* AcTeBr (space group Pnma, no. 62): r2SCAN+rVV10 calculated band gap 1.41 eV
* La$_2$TaN$_3$O (space group Immm, no. 71): BEEF-vdW calculated band gap 0.46 eV
* LiVSi$_2$O$_6$ (space group C2/c, no. 15): r2SCAN+D3(BJ) calculated band gap 0.87 eV
* L12 TiCo3 (space group Pm-3m), +1.5% biaxial strain in the (110) plane: GGA-PBEsol calculated band gap 0.00 eV
* LiLaTe$_2$ (space group Pmmn, no. 59): HSE06 calculated band gap 1.21 eV
* ZnCo$_2$Se$_4$ (space group C2/m, no. 12): HSE06 calculated band gap 0.12 eV
* Cm(IO3)3 (space group P21/c): HSE06 calculated band gap 4.84 eV
* InGaPAs (space group P3m1, no. 156), under biaxial strain of -0.8% in the (10$\bar{1}$0) plane: r2SCANh calculated band gap 0.95 eV
* CdI2-type MgCl$_2$: LDA calculated band gap 5.34 eV; vs expt.: MgCl2 (R-3m): band gap 9.2 eV
* Föppl-structure Li$_2$O$_2$: HSE06 calculated band gap 4.45 eV; vs expt.: optical gap 3.0 eV (powder, 295 K, UV/Vis diffuse reflectance)
* CeTiO$_4$ (space group P2/c, no. 13): HSE06 calculated band gap 3.27 eV
* TaIrPtNi (space group Pmmm, no. 47): GGA-PBEsol calculated band gap 0.00 eV
* BeHg$_4$S$_4$Se (space group R3m, no. 160): r²SCAN calculated band gap 0.00 eV
* Sc3Mn2PtGe3 (space group Amm2), spins ferromagnetic: GGA-PBEsol calculated band gap 0.00 eV
* KTl$_{15}$Bi$_4$ (space group P4/mmm, no. 123): r2SCAN+rVV10 calculated band gap 0.00 eV
* AgAl (space group P6/mmm, no. 191), with the lattice vectors of AgIn: GGA-PBEsol calculated band gap 0.00 eV
* Ag$_2$TaF$_8$ (space group C2/m, no. 12): HSE06 calculated band gap 0.00 eV
* Ca(BH4)2 (space group P42/m): HSE06 calculated band gap 6.58 eV
* Y5NpN6 (space group C2/m): HSE06 calculated band gap 0.00 eV
* Zn$_2$PbSiN$_4$ (space group Pm, no. 6): revTPSS calculated band gap 0.00 eV
* In$_3$AlP$_3$Bi (space group Pm, no. 6): GGA-PBEsol calculated band gap 0.00 eV
* C$_2$H$_6$OS (space group P2$_1$/c, no. 14): HSE06 calculated band gap 5.68 eV
* SiAs$_2$ (space group C2/m, no. 12): HSE06 calculated band gap 0.89 eV
* WGeAs (space group C2/m): LDA calculated band gap 0.00 eV